| Compound | Space group | System | Theory | Result | experimental value |
|---|---|---|---|---|---|
| ordered Ga₀.₅Al₀.₅Sb | P4̄m2 | - | PET-OMAD-S+D3(BJ) (machine-learned potential) | lowest Γ-point phonon frequency excluding acoustic modes (imaginary reported as negative) 55.75 1/cm; κ_l,avg (300 K) 30.67 W/mK; 300 K lattice thermal conductivity (LTC) transverse to the c axis 31.08 W/mK; c-axis lattice thermal conductivity at 300 K 29.86 W/mK; isotopically pure lattice thermal conductivity κ_pure at 300 K, averaged over x, y and z 31.36 W/mK | - |
| MgAl | Fd3̄m | - | PBEsol | lowest Γ-point phonon frequency excluding acoustic modes (imaginary reported as negative) 163.0 1/cm | - |
| TaWMoRu | F-43m | - | r²SCAN | lowest Γ-point phonon frequency excluding acoustic modes (imaginary reported as negative) 119.8 1/cm; electron-phonon interaction constant lambda 1.024; electron mean free path at 300 K 2.815 nm | - |
| LaMo₂B₂ | I4/mmm | - | PBEsol | lowest Γ-point phonon frequency excluding acoustic modes (imaginary reported as negative) 127.1 1/cm | - |
| TiWRuIr | P4mm | - | PBEsol | lowest Γ-point phonon frequency excluding acoustic modes (imaginary reported as negative) 88.99 1/cm | - |
| TiCuAl₂ | P6̄m2 | - | EAM (force field) | lowest Γ-point phonon frequency excluding acoustic modes (imaginary reported as negative) 66.44 1/cm | - |
| half-Heusler ScNiSb | F4̄3m | pressurized to 5 GPa | PBEsol | lowest Γ-point phonon frequency excluding acoustic modes (imaginary reported as negative) 219.5 1/cm; κ_l,avg (300 K) 19.96 W/mK; isotopically pure lattice thermal conductivity κ_pure at 300 K, averaged over x, y and z 20.70 W/mK | ScNiSb (F-43m) at ambient pressure: thermal conductivity = 8.1 W/(m K) (295 K, measured total) |
| ordered Nb₀.₅Ta₀.₅C | P4/nmm | - | PET-OMAD-S (machine-learned potential) | lowest Γ-point phonon frequency excluding acoustic modes (imaginary reported as negative) 102.0 1/cm | - |